Simulation summary

Within GGA-PBEsol, Cd4S3Te in Cmmm is found to have a computed band gap of 0.00 eV. Within WC, intermetallic MoPd4 in R-3m is found to have a computed band gap of 0.00 eV. Within HSE, Rb2MnP4O12 in P21/c is found to have a computed band gap of 5.56 eV. Within HSE, the (110) surface of BSi2As in I-42d (7.2 Å film) is found to have a computed band gap of 0.00 eV. tin monosulfide in P4/nmm was studied in HSE06 with spin-orbit coupling, where its computed band gap equals 0.53 eV. In the lab, SnS (orthorhombic (GeS-type, Pnma)) shows a band gap of 1.16 eV (single crystal, 20 K, x-polarised optical absorption). Cs2PtF4Cl2 in I4/mmm was studied in HSE, where its computed band gap equals 3.58 eV. Within rMS-RPBEl, LuScSi (lutetium scandium silicide) in I4/mmm (-3% biaxial strain in the (001) plane, other dimensions held) is found to have a computed band gap of 0.00 eV. CuBS2 in P21 was studied in LDA, where its computed band gap equals 1.07 eV. Experimentally, CuBS2 (I-42d) has a band gap of 3.61 eV (powder, UV-Vis diffuse reflectance). Within HSE, C32H28N6NiO4 in P-1 is found to have a computed band gap of 3.99 eV. Within HSE, NpHfS4 (neptunium hafnium sulfide) in C2/m is found to have a computed band gap of 2.33 eV. Within vdW-DF-cx, a (010) slab of Sr3Cu2O5 (strontium copper oxide) in Immm (3.9 Å film) (remark: doubtful: the gap is so narrow that the bands may be crossed or inverted) is found to have a computed band gap of 0.07 eV. Within HSE, GdScO3 in Pnma is found to have a computed band gap of 6.22 eV. Within r²SCAN, Li3Pm2ErS6 in C2/m (remark: 4f levels left out) is found to have a computed band gap of 2.23 eV. Within HSE, CaV2O4 (calcium vanadium oxide) in P21/m is found to have a computed band gap of 2.67 eV. As measured, CaV2O4 (calcium ferrite type, Pnma) has an optical gap of 0.07 eV (polycrystal, onset of interband conductivity, optical conductivity). Within HSE, a (010) slab of Cr4N (chromium nitride) in Fdd2 (9.2 Å film) is found to have a computed band gap of 0.00 eV. sodium bismuth sulfide in Fddd was studied in LDA, where its computed band gap equals 0.70 eV. In the lab, NaBiS2 (alloy, Fm-3m) shows a band gap of 1.4 eV (nanostructure, optical absorption). LaAgTiO4 in P4/nmm was studied in HSE, where its computed band gap equals 2.98 eV. Within HSE, Cu2Ga2TeS3 in C2 is found to have a computed band gap of 1.77 eV. intermetallic TiIrRhCd in I-4m2 (on the lattice of TiIrRhIn) was studied in HSE, where its computed band gap equals 0.00 eV. Sc6P2Te3S in C2/m was studied in HSE, where its computed band gap equals 0.00 eV. Ti2Ag5B2 (titanium silver boride) in Pmmn was studied in r²SCAN, where its computed band gap equals 0.00 eV. HoRu2SiC in Cmcm was studied in r²SCAN (remark: 4f levels left out), where its computed band gap equals 0.00 eV. Li(XeF2)3(AsF6) in P21 was studied in r2SCAN+rVV10, where its computed band gap equals 3.68 eV. SmYGeI2 in P3m1 was studied in HSE (remark: 4f levels left out), where its computed band gap equals 0.47 eV. Within r2SCAN+U, NpSnCl6 (neptunium tin chloride) in R-3 is found to have a computed band gap of 1.51 eV. Within HSE, PbZnMnF6 (lead zinc manganese fluoride) in P-31c is found to have a computed band gap of 4.49 eV. RaNiO3 (radium nickel oxide) in P4mm was studied in HSE, where its computed band gap equals 0.00 eV. Ba3Sr3Sb2N2 in P63/mmc was studied in HSE, where its computed band gap equals 1.34 eV. Within HSE, Sr3Hg2P4 in C2/m is found to have a computed band gap of 0.00 eV. Within HSEsol, Hf3SnO8 (hafnium tin oxide) in P2 is found to have a computed band gap of 5.59 eV. Within M06-SX, Pb2LaNbO6 (lead lanthanum niobium oxide) in C2/m is found to have a computed band gap of 3.17 eV. InGa4P2Bi3 in I-4m2 was studied in GGA-PBEsol, where its computed band gap equals 0.00 eV.